Simulation summary

Within DFT-HSE06, orthorhombic Ru2PtNi in Cmmm, No. 65 (+2.4% isotropic strain within the (100) plane) is found to have a computed band gap of 0.00 eV. Measurements on AlCo (Pm-3m) find a band gap of 0 eV (metallic, no gap). Within MVS, B2 AlCo in Pm-3m, No. 221 (remark: doubtful) is found to have a computed band gap of 0.00 eV. Within HSE06@PBE, orthorhombic LaYAl2O6 in Imm2, No. 44 (at 12 GPa) is found to have a computed band gap of 5.97 eV. ThOs2 in P63/mmc was studied in DFT-r2SCAN, where its computed band gap equals 0.00 eV. Within HISS+SOC, monoclinic C12H12O4 in C2/m, No. 12 (at 4.5 GPa) is found to have a computed band gap of 6.46 eV. monoclinic Cd3Zn3SeOTe4 in Cm, No. 8 was studied in PBEsol0 (remark: doubtful: the k-mesh, or the interpolation on it, may be too coarse), where its computed band gap equals 0.43 eV. Within DFT-r2SCAN, Na2CaCeF8 in I-4m2 is found to have a computed band gap of 2.99 eV. Measurements on BAs (zincblende, F-43m) find a band gap of 1.82 eV. Within DFT-HSE06, w-boron monoarsenide is found to have a computed band gap of 1.82 eV. Within G0W0 with spin-orbit coupling, monoclinic RuPSe in P2_1/c, No. 14 is found to have a computed band gap of 0.64 eV. Within WC, monoclinic Sr2LaTaO6 in C2/m, No. 12 is found to have a computed band gap of 3.58 eV. Within DFT-HSE06, cubic LiZrPtIn in F-43m, No. 216 (-1% isotropic strain within the (001) plane) is found to have a computed band gap of 1.46 eV. Within r²SCAN+U, monoclinic Mg2ZnNiO4 in P2/m, No. 10 is found to have a computed band gap of 3.68 eV. orthorhombic Sr2MnGaTe5 in Cmc2_1, No. 36 was studied in DFT-HSE06, where its computed band gap equals 0.00 eV. Within DFT-HSE06, monoclinic SrTiVO5 in C2/c, No. 15 is found to have a computed band gap of 1.74 eV. cubic sodium triniobate (NaNb3O8) in Ia-3, No. 206 was studied in DFT-HSE06, where its computed band gap equals 3.90 eV. Within DFT-HSE06, the (11-20) rhombohedral InGa3N2As2 surface in R3m, No. 160 (thickness t = 5.4 Å) is found to have a computed band gap of 1.06 eV. Within DFT-HSE06, tetragonal Ag2HgSiTe4 in I-4, No. 82 is found to have a computed band gap of 1.12 eV. Within DFT-HSE06, trigonal Ba2H3Br in P-3m1, No. 164 (shear strain of +4.5% between the [11-20] and [1-100] directions) is found to have a computed band gap of 3.09 eV. When La4Ti3O12 (R-3) is measured, the optical gap is 3.9 eV (at an unstated temperature, from a diffuse-reflectance Tauc plot, on a powder). rhombohedral La4Ti3O12 in R-3, No. 148 was studied in DFT-r2SCAN, where its computed band gap equals 3.44 eV. rhombohedral La6MoO12 in R-3, No. 148 was studied in B1WC, where its computed band gap equals 3.91 eV. Within PBE0, trigonal Al2PSb in P3m1, No. 156 (at 2 GPa) is found to have a computed band gap of 1.63 eV. Ti6InGa in P-6m2 was studied in DFT-HSE06, where its computed band gap equals 0.00 eV. Li4P2O7 in P-1 was studied in DFT-HSE06, where its computed band gap equals 7.69 eV. Within DD-RSH-CAM with spin-orbit coupling, trigonal Y2ScN3 in P-3m1, No. 164 is found to have a computed band gap of 0.98 eV.